Ge2STeSe2 (Cm)
functional: HSE06+D3(BJ)
lowest optical-branch frequency at the BZ center (negative for an imaginary mode): 60.99 cm^-1

monoclinic Ge1 O5 Pb3 (P2_1), substitutional Pr impurity at the Pb site, site 2a at 0.01 0.73 0.5, in the growth that favours it most
functional: r2SCAN with HSE06 band edges
remark: further charges may be stable
formation energy in the +1 charge state with the Fermi level at the valence band maximum: -1.49 eV
formation energy in the 0 charge state with the Fermi level at the valence band maximum: 1.78 eV

YGe(111) [Cmcm] with a nickel(II) sulfide (02-21) [R3m] overlayer
functional: r2SCAN+rVV10
separation work: 2.35 J/m²
d_min (film–substrate): 2.44 Å
contact potential difference V_CPD: 1.63 eV

trigonal In2 O9 Sc4 (P-3c1), substitutional Mg impurity at the In site
functional: r2SCAN with HSE06 band edges
remark: further charges may be stable
ZPL position for electron capture by a center of charge 0: 4.47 eV
Franck–Condon shift for electron capture at charge 0: 1.15 eV
mean phonon energy Eph for capture of an electron by the 0 charge state: 57 meV
S (Huang–Rhys, lower bound) for e⁻ capture at q = 0: 20.1
classical ΔEb for nonradiative electron capture at charge 0: 2.37 eV
vertical emission energy for radiative electron capture by the 0 state: 3.31 eV

orthorhombic B1 Ca1 Ga1 O4 (Ccc2), substitutional F impurity at the O site, site 8d at 0.15 0.37 0.73, in the growth that favours it most
functional: r2SCAN with HSE06 band edges
remark: further charges may be stable
defect formation enthalpy with the Fermi energy at midgap: 0.77 eV

cubic Ca1 Pt1 Si1 (P2_13)
functional: r2SCAN
maximum phonon energy: 52 meV

α-La2W2O9
functional: r2SCAN
C11: 220 GPa
C12: 84.3 GPa
C13: 73.1 GPa
C22: 148 GPa
C23: 67.1 GPa
C33: 178 GPa

hexagonal Cu1 In1 Y1 (P6_3/mmc)
functional: r2SCAN
ωp: 4.68 eV
vF,rms: 6.07 ×10⁵ m/s
figure of merit ρ0λ: 14.3 ×10⁻¹⁶ Ω m²
min. plasma freq.: 4.06 eV
maximum plasma frequency: 5.72 eV
resistivity scaling figure of merit ρλ for the best axis: 9.41 ×10⁻¹⁶ Ω m²

tetragonal NbS (niobium monosulfide) (P4/nmm)
functional: PBEsol
remark: doubtful
avg. Fermi velocity vF: 4.642 10⁵ m/s

tetragonal Pd3 Pt4 Rh1 (I4/mmm)
functional: r2SCAN
magnitude of the spin contribution to the rhodium magnetic moment in the presence of SOC: 0.39 Bohr magnetons
magnitude of the spin contribution to the palladium magnetic moment in the presence of SOC: 0.16 Bohr magnetons
magnitude of the spin contribution to the platinum magnetic moment in the presence of SOC: 0.12 Bohr magnetons
total ms (with SOC): 1.31 μB per formula unit

Mg2Si (Fm-3m)
functional: SCAN
optical transition energy (median): 3.207 eV

SrCaNI (R3m)
functional: PET-OMat-S (machine-learned potential)
V/N: 25.3 Å^3/atom

monoclinic As1 La1 P4 (P2_1/m)
functional: r2SCAN
1D u_rms(La) at 298 K: 0.093 Å
1D u_rms(As) at 298 K: 0.103 Å
1D u_rms(P) at 298 K: 0.099 Å

triclinic Cr1 O24 P6 Sb2 V3 (P1)
functional: r2SCAN+U
Cr atomic magnetic moment μ(Cr): 2.35 Bohr magnetons

monoclinic Mn1 Nd2 O6 Zn1 (C2/m)
functional: r2SCAN+U
remark: 4f levels left out
ΔE_hull: 0.0 meV atom⁻¹
crystal density: 7.28 g cm⁻³
net moment of the non-4f electrons: 0.00 μB per formula unit

cubic Fe4 Mg1 Nb1 (F-43m)
functional: r2SCAN
mean atoms-in-molecules (AIM) charge on Mg: 1.57 e
mean atoms-in-molecules (AIM) charge on Nb: 0.72 e
mean atoms-in-molecules (AIM) charge on Fe: -0.57 e

interface between amorphous Ta0.9Ga0.1O2.4 and gallium nitride
functional: r2SCAN with hybrid band edges
remark: a learned potential made the glass
valence band offset (barrier for holes): 1.17 eV

monoclinic As1 Mg6 Pd8 Sb1 (P2/m), -0.5% biaxial strain in the (001) plane
functional: r2SCAN
V/N: 15.9 Å^3/atom

defect chalcopyrite cadmium aluminum selenide
functional: r2SCAN
V/N: 26.0 Å^3/atom
experimental value: volume 25.20 Å³/atom (diffraction)

monoclinic C15H13F (Cc), vacancy on the H sublattice, site 4a at 0.3 0.29 0.17
functional: r2SCAN+rVV10 with HSE06 band edges
zero-phonon energy for hole capture at a centre of charge -1: 3.04 eV
Franck–Condon relaxation energy on hole trapping by the -1 charge state: 0.14 eV
average phonon energy for hole capture in charge state -1: 95 meV
free-to-bound emission peak (radiative hole capture, initial q = -1): 2.90 eV
PL band width W(300 K) for hole capture by the -1 state: 0.28 eV

orthorhombic Al4 Au1 Ba2 Pd1 (Amm2)
functional: r2SCAN
C11: 96.6 GPa
C12: 38.6 GPa
C13: 31.5 GPa
C22: 127 GPa
C23: 28.8 GPa
C33: 75.6 GPa

coloradoite (mercury telluride), at 8 GPa
functional: r2SCAN
V/N: 30.9 Å^3/atom
experimental value: HgTe (F-43m) at ambient pressure: volume 33.70 Å³/atom (diffraction)

orthorhombic Ba4 In1 Ir1 O8 (Cmmm)
functional: r2SCAN
average on-site harmonic force constant for barium: 102 N/m
average on-site harmonic force constant for indium: 279 N/m
average on-site harmonic force constant for iridium: 637 N/m
average on-site harmonic force constant for oxygen: 144 N/m

Y4As3S (I4/mmm)
functional: r2SCAN
ΔR between polarizations at 633 nm: 0 points
⟨ε2^inter⟩ (λ = 800–2500 nm): 1.41
volume-normalized absorption cross-section of a small spherical particle in water, averaged over λ = 700–1350 nm: 13.8 μm² per μm³
volume-normalized absorption cross-section of a small spherical particle in water, averaged over λ = 400–700 nm: 10.0 μm² per μm³

ZnB2O4 (C2/c), (100) surface, ending in B over 2 O
functional: r2SCAN
surface energy σ: 0.52 J/m²

CsTmCoS3 (Cmcm)
functional: r2SCAN+rVV10
effective mass of electrons along the crystallographic c axis: 1.8 m_0
electron m* (∥ a): 3.2 m_0

Y6MnAs2 (P-62m)
functional: r2SCAN+rVV10
average Bader volume per Y atom: 20.1 Å^3
average Bader volume per Mn atom: 37.6 Å^3
average Bader volume per As atom: 35.6 Å^3

BaAl4O7 (Pnma), interstitial Al
functional: HSE06
remark: further charges may be stable
transition level ε(+2/+3) measured from the VBM: 3.80 eV
transition level ε(+2/+3) measured down from the CBM: 2.23 eV
transition level ε(+1/+2) measured from the VBM: 4.22 eV
transition level ε(+1/+2) measured down from the CBM: 1.81 eV
transition level ε(0/+1) measured from the VBM: 6.00 eV
transition level ε(0/+1) measured down from the CBM: 0.04 eV

cubic Cr1 Ga1 Ru1 V1 (F-43m)
functional: r2SCAN
V atomic magnetic moment μ(V): -1.09 Bohr magnetons
Cr atomic magnetic moment μ(Cr): 2.66 Bohr magnetons
Ru atomic magnetic moment μ(Ru): 0.31 Bohr magnetons

rhombohedral Cl1 F6 Na3 Sn2 (R-3c)
functional: PBEsol
calculated band-gap energy: 3.14 eV
experimental value: optical gap 3.88 eV (UV-vis-NIR diffuse reflectance edge)

orthorhombic MnCmSe3 (Cmcm)
functional: r2SCAN
magnitude of the spin contribution to the manganese magnetic moment in the presence of SOC: 4.00 Bohr magnetons
Cm spin moment magnitude (with SOC): 6.63 Bohr magnetons
total ms (with SOC): 10.85 μB per formula unit

hexagonal Ca3SiO5 (tricalcium silicate) (P6_3mc)
functional: r2SCAN
average Bader volume per Ca atom: 12.2 Å^3
average Bader volume per Si atom: 2.9 Å^3
average Bader volume per O atom: 16.6 Å^3